ordered Hf0.5Zr0.5O2 (space group I41/amd, no. 141), neutral Zr monovacancy (V(Zr)), 24-atom supercell, elemental reference states by WC (remark: doubtful: it includes the strain energy of another functional's geometry) -> formation energy 16.37 eV
Zn3SSe2 (space group I-4m2, no. 119), (001) plane strained biaxially by +0.8% by PBEsol+D3 -> theoretical band gap 1.56 eV
Pt3In7 (space group Im-3m), holes by HSE06 + SOC -> Seebeck coefficient at 300 K (doping 1e+18 per cm³) 1 μV/K, Seebeck coefficient at 300 K (doping 1e+19 per cm³) 1 μV/K, Seebeck coefficient at 300 K (doping 1e+20 per cm³) 0 μV/K, Seebeck coefficient at 300 K (doping 1e+21 per cm³) -3 μV/K
D024 HfPt3 (space group P63/mmc), electrons by r2SCAN + SOC (remark: The undoped crystal's own electrons and holes change the coefficient by 10 μV/K or more up to 10²¹ per cm³ at 300 K, up to 10²¹ at 600 K and up to 10²¹ at 900 K, and the second set's often at heavier doping and lower temperature too. Those values hang on the overlap, and on giving electrons and holes the same relaxation time. HSE06 gives these bands no gap) -> Seebeck coefficient at 600 K (doping 1e+18 per cm³) -10 μV/K, Seebeck coefficient at 600 K (doping 1e+19 per cm³) -10 μV/K, Seebeck coefficient at 600 K (doping 1e+20 per cm³) -11 μV/K, Seebeck coefficient at 600 K (doping 1e+21 per cm³) -14 μV/K
In3PAs2 (space group Imm2, no. 44) by DFT-r2SCAN -> volume 27.5 Å³ per atom
Ba6PtO5 (space group C2/m, no. 12) by DFT-r2SCAN -> shear modulus 27.7 GPa, Young's modulus 72.6 GPa, Poisson ratio 0.31, density 6.59 g/cm³, hydrostatic bulk modulus 64.4 GPa, universal anisotropy index 0.24
K2HgGeSe4 (space group I-42m, no. 121) by r2SCAN+rVV10 shifted to the HSE06 gap -> theoretical onset above band gap 0.41 eV, onset of direct absorption at 10 per μm 3.00 eV, direct absorption at 589 nm 0.00 per μm, efficiency of an ideal solar cell 0.5 μm thick by direct absorption 8.7 %
alpha-SnS (space group Pnma) by DFT-r2SCAN -> shear modulus 19 GPa, Young's modulus 45 GPa [experiment: shear modulus 23.11 GPa (polycrystal, 97% dense, ultrasonic speeds), Young's modulus 39.6 GPa (ultrasonic pulse echo)]
Cr2ZrSbO8 (space group Cmmm) by r2SCAN+U -> width of hyperbolic range 0.00 eV, mean interband ε2 from 800 to 2500 nm 2.2
Zn2GeSiN4 (space group P21), (001) surface, against: GaN by r2SCAN+rVV10 -> surface semilocal ionisation energy 6.51 eV, surface semilocal electron affinity 3.34 eV
TaNi6Sn (space group P4/mmm, no. 123) by DFT-r2SCAN -> nearest neighbours (Ni–Ni) 2.54 Å, nearest neighbours (Ta–Ni) 2.54 Å, nearest neighbours (Ni–Sn) 2.59 Å
Ca2GdOsO6 (space group C2/m, no. 12) by DFT-r2SCAN -> sizes of spin moments (with spin-orbit coupling, Gd) 6.79 μB, sizes of spin moments (with spin-orbit coupling, Os) 1.33 μB
PdO2F5 (space group P1) by r2SCAN+D3(BJ) -> formation energy -0.80 eV per atom
Sn2SiS4 (space group P21/c), (100) surface, ending in Sn over S, from the bulk band edges by r2SCAN+rVV10 -> surface ionization energy 5.22 eV
Al2(HPO3)3 (space group P63/m, no. 176) by DFT-r2SCAN -> mean Bader charge (Al) 2.62 e, mean Bader charge (H) -0.59 e, mean Bader charge (P) 3.72 e, mean Bader charge (O) -1.63 e
SnB4O7 (space group Pmn21, no. 31), (010) facet, terminated by Sn (out of SnB2), with 2 O, 2 B (out of SnB2) and O beneath by DFT-r2SCAN -> surface energy 0.51 J/m²
K2Np3O8(TeO3)2 (space group P-1, no. 2) by DFT-r2SCAN -> formation energy -2.41 eV per atom
ordered Cs0.25Li0.75Cl (space group Cmcm, no. 63) by DFT-r2SCAN -> distance to the next valence band 0.00 eV
Tl2S (space group R3, no. 146) by r2SCAN+rVV10 -> nearest neighbours (Tl–S) 2.83 Å
ZrB2 (space group P-3m1), Ni substituting for Zr, 1 in 18 by HISS -> density of states within about 0.4 eV of the Fermi level 0.125 states/eV per atom
c-BN(001) contacted by Rh3Se8 by r2SCAN with HSE06 band edges (remark: this method failed its lab check) -> electron barrier 3.71 eV, hole barrier 2.07 eV
CsRb2AsS4 (space group I-42m, no. 121) by r2SCAN+rVV10 -> electron density of states mass 0.94 m_e, effective density of conduction states at 300 K 2.3e+19 per cm³, distance to the next conduction band 2.02 eV, hole mass 3.2 m_e, hole density of states mass 7.0 m_e, effective density of valence states at 300 K 4.7e+20 per cm³
schafarzikite-type NiSb2O4, (100) facet, terminated by SbO2 (out of Sb2O2), with Sb (out of Sb2O2) and O beneath, from the bulk band edges by r2SCAN+U -> surface ionization energy 6.81 eV
LaAgOTe (space group P4/nmm) by r2SCAN+rVV10 -> density 7.38 g/cm³, energy above competing phases -14 meV/atom, cohesive energy 5.32 eV/atom